compound, space group, functional, V/N [Å^3/atom], expt.
orthorhombic Nb2Ag, "Fmmm, orthorhombic", DFT (PBEsol), 17.1, -
ThCr2Ge2, I4/mmm, r2SCAN meta-GGA, 19.0, -
orthorhombic BiSb3S4O4, "Amm2, orthorhombic", SOGGA, 17.2, -
rhombohedral LiAg2GaAl2O6, "R-3m, rhombohedral", r2SCAN meta-GGA, 10.3, -
hexagonal BaCuSi, "P63/mmc, hexagonal", BLYP, 27.1, -
beta-Nb3Br8, -, r2SCAN+rVV10, 25.8, volume = 25.64 Å³/atom (diffraction)
Co2Ag3Ni3, Amm2, DFT (PBEsol), 12.8, -
rhombohedral YSc3Pd8Sn4, "R-3m, rhombohedral", r2SCAN meta-GGA, 18.0, -
monoclinic In3Se2S2, "C2/m, monoclinic", r2SCAN+D3(BJ), 23.5, -
LiIr2H6, Fm-3m, r2SCAN meta-GGA, 8.6, -
trigonal MgMn3Se2Te2, "P3m1, trigonal", PET-OMat-S (machine-learned potential), 29.6, -
monoclinic C13H15FN2O2, "C2/c, monoclinic", r2SCAN+rVV10, 8.7, -
tetragonal La2MnIr3As4, "P-4m2, tetragonal", r2SCAN meta-GGA, 19.1, -
rhombohedral Au6Zn8Sn, "R-3, rhombohedral", r2SCAN meta-GGA, 17.9, -
Ti3SiB4, P-6m2, r2SCAN meta-GGA, 10.2, -
tetragonal La2PtMgN, "P4/mmm, tetragonal", PET-OMat-S (machine-learned potential), 21.6, -